Compound & Space group & experimental value & Method & Remark & Result \\
\hline
Cs$_{2}$SiF$_{6}$ & P6$_{3}$mc & - & G0W0 with the Bethe-Salpeter equation (from r2SCAN) & - & calculated optical gap by G0W0 and the Bethe-Salpeter equation 10.61 eV; energy of the lowest direct exciton by G0W0 and the Bethe-Salpeter equation 10.61 eV; calculated binding energy of the exciton that the optical gap counts 1.42 eV \\
ZnNH & Cc & - & G0W0 with the Wannier-Mott model (from r2SCAN) & with the binding by the Wannier-Mott model & calculated optical gap by G0W0 and the Bethe-Salpeter equation 2.41 eV \\
BeSO$_{4}$ & I-4 & - & G0W0 with the Bethe-Salpeter equation (from r2SCAN) & estimated for the indirect exciton, with the direct one at 9.66 eV & calculated optical gap by G0W0 and the Bethe-Salpeter equation 9.44 eV \\
monoclinic GaAlO$_{3}$ & - & GaAlO3 (alloy, R-3c): band gap = 6.45 eV (film, XPS energy-loss onset) & G0W0 with the Bethe-Salpeter equation (from r2SCAN) & estimated for the indirect exciton, with the direct one at 5.93 eV & calculated optical gap by G0W0 and the Bethe-Salpeter equation 5.80 eV \\
vacancy-ordered double perovskite Rb$_{2}$SnCl$_{6}$ & Fm-3m & optical gap = 4.42 eV (powder, diffuse reflectance) & G0W0 with the Bethe-Salpeter equation (from r2SCAN) & - & calculated optical gap by G0W0 and the Bethe-Salpeter equation 4.31 eV; energy of the lowest direct exciton by G0W0 and the Bethe-Salpeter equation 4.31 eV; calculated binding energy of the exciton that the optical gap counts 1.21 eV \\